Simulation summary

wurtzite AlAs, substitutional vanadium on the Al site, at the chemical potential limit most favorable to the defect / r2SCAN with HSE06 band edges / formation energy ΔE_f with the Fermi level at the center of the bandgap: 1.29 eV
rhombohedral CsHgN3O6 in R3, (0001) in-plane biaxial strain of -1.5% / PET-OMat-S (machine-learned potential) / E(ε) − E(0): 0.735 meV atom⁻¹ / mean in-plane stress σ_∥ (positive = tensile): -0.512 GPa
VFeSb(100)/tetragonal ZrO2(001) / r2SCAN+rVV10 with HSE06 band edges / barrier height for holes going from VFeSb to ZrO2: 3.70 eV / barrier height for electrons going from ZrO2 to VFeSb: -0.548 eV
monoclinic NaRaPS4 in P2_1/m / r2SCAN+rVV10 / enthalpy of formation: -1.3 eV atom⁻¹
monoclinic Ru2Si in C2/m / r2SCAN / interband contribution to ε_2 at 0.5 eV: 72 / interband contribution to ε_2 at 0.75 eV: 46 / interband contribution to ε_2 at 1 eV: 41 / interband contribution to ε_2 at 1.25 eV: 37 / interband contribution to ε_2 at 1.5 eV: 32 / interband contribution to ε_2 at 2 eV: 31
hexagonal RaTl3 in P6_3/mmc / r2SCAN / enthalpy of formation: -0.3 eV atom⁻¹
triclinic BaAg2GeTeS3 in P1 / r2SCAN+rVV10 / elastic tensor component C24: -6.5 GPa / elastic tensor component C25: 6.2 GPa / elastic tensor component C26: -7.0 GPa / elastic tensor component C34: -1.9 GPa / elastic tensor component C35: 10.6 GPa / elastic tensor component C36: -2.8 GPa
rhombohedral ordered GeTe0.75Se0.25 in R3m, Ge vacancy, site multiplicity 9, Wyckoff letter b, coordinates 0.16, 0.84, 0.33 / r2SCAN+rVV10 with HSE06 band edges (remark: Its formation energy is below zero at every Fermi level, so either the crystal takes up this defect in bulk, or a competing phase that would limit it isn't listed) / (−/0) defect level above the top of the valence band: 0.00 eV / (−/0) defect level below the bottom of the conduction band: 0.48 eV / (2−/−) defect level above the top of the valence band: 0.00 eV / (2−/−) defect level below the bottom of the conduction band: 0.48 eV
monoclinic K2DyTmS4 in P2/m / r2SCAN+rVV10 / energy separation between the two highest valence bands: 0.00 eV
rhombohedral La6ReO12 in R-3 / r2SCAN shifted to the HSE06 gap / calculated E_onset − E_g: 0.10 eV / lowest photon energy with direct absorption coefficient α_dir ≥ 10 μm⁻¹: 4.25 eV / direct absorption coefficient at 589 nm: 0.00 per μm / ideal solar cell efficiency for a 0.5 μm thick absorber with direct absorption only: 6.1 %
orthorhombic MgHf2In3 in Cmmm / r2SCAN / per-atom electron population of the occupied Hf(5d) states: 3.3 / occupied Hf 5d band centre relative to E_F: -1.95 eV / per-atom electron population of the occupied In(5s) states: 1.1 / occupied In 5s band centre relative to E_F: -6.23 eV / per-atom electron population of the occupied In(5p) states: 2.4 / occupied In 5p band centre relative to E_F: -3.25 eV
monoclinic SrBiO3 / r2SCAN / α_V/3 at 100 K: 6.3 ppm/K / α_V/3 at 200 K: 9.6 ppm/K / α_V/3 at 300 K: 11.0 ppm/K / α_V/3 at 400 K: 11.6 ppm/K / α_V/3 at 500 K: 11.9 ppm/K / α_V/3 at 700 K: 12.2 ppm/K
cubic ordered Hg0.75Zn0.25S in P-43m, S on the Hg site / r2SCAN+rVV10 with HSE06 band edges / unpaired electron count at charge +2: 0.00 / unpaired electron count at charge +1: 1 / unpaired electron count at charge 0: 0.00
orthorhombic EuCdGeSe4 in Ama2 / r2SCAN+D3 / unit-cell edge length a: 10.653 Å / b lattice parameter: 10.522 Å / cell parameter along the c axis: 6.691 Å; vs measured: a = 10.752, b = 10.627, c = 6.674 Å (293 K, X-ray diffraction, on the paper's own axes)
tetragonal Ca2NiAuN in P4/mmm / r2SCAN / mean atoms-in-molecules (AIM) basin volume for Ca: 13.0 Å³ / mean atoms-in-molecules (AIM) basin volume for Ni: 17.2 Å³ / mean atoms-in-molecules (AIM) basin volume for Au: 32.5 Å³ / mean atoms-in-molecules (AIM) basin volume for N: 13.8 Å³
orthorhombic C4H4N6 in Fdd2 / r2SCAN+rVV10 / density of states effective mass for electrons: 8.3 mₑ / 300 K effective density of conduction-band states N_C: 6e+20 cm⁻³ / E_CB2 − E_CB1: 0.00 eV / effective mass of holes: 6.8 mₑ / hole DOS effective mass: 10 mₑ / hole effective density of states (Nv) at 300 K: 7.9e+20 cm⁻³